We ran PBE on cubic Ta3N4 (space group Pm-3m) (wavelength: 633, thickness: 20) and found that its yellowness (b*) is -14, its CIE 1976 a,b chroma is 20, its flat-surface solar absorptance is 34 %, its daylight transmission through a film of thickness 20 nm is 25 % and its spectral bandwidth of optical hyperbolicity is 0.00 eV.

We ran PBEsol on 3C-GaP ((111) plane strained biaxially by -3%, remaining dimensions unchanged) and found that its lowest zone-centre optic mode frequency (negative when imaginary) is 380.4 1/cm, its average electronic part of the relative permittivity is 10.30, its n_avg (long-wavelength limit, mean over directions) is 3.210 and its Δn (ne − no) is 0.067. As measured, unstrained GaP (F-43m) has an electronic permittivity of 9.11 and a refractive index of 3.31.

We ran r2SCAN+rVV10 on rhombohedral K2Na2SrP2 (space group R-3m) and found that its E_f is -0.6 eV atom⁻¹.

When trigonal BaGaSiH (space group P3m1) is calculated with r2SCAN+rVV10, the E_f is -0.6 eV atom⁻¹.

We ran r2SCAN on monoclinic La2CdSnO6 (space group P21/c) and found that its magnetic moment per atom is 0.0 Bohr magnetons per atom.

We ran optB88-vdW on a sheet of Sb2SeTe2 (space group R3m) (3 layers) and found that its cleavage energy Ecl is 0.5 J/m².

When monoclinic Cs2Pt3Po4 (space group C2/m) is calculated with r2SCAN+rVV10, the mass per unit volume is 8.99 g/cm^3, the energy relative to competing phases is 28 meV per atom and the E_coh is 3.82 eV atom⁻¹.

We ran PBE+D3(BJ) on a sheet of Bi5SbTe9 (space group Cm) (1 layer) and found that its cleavage energy Ecl is 0.4 J/m².

We ran HSE06 on monoclinic Hf2SbS5I (space group C2/m) and found that its calculated energy gap is 1.6 eV.

When parkerite-type Pd3Bi2Se2 is calculated with r2SCAN, the magnetic moment per atom is 0.0 Bohr magnetons per atom.

We ran HSE06 on orthorhombic Be2SeS (space group Pna21) and found that its volume per atom is 16 Å³/atom.

When tetragonal TlAuCl4 (space group P4/mcc) is calculated with r2SCAN, the high-frequency dielectric constant is 4.95.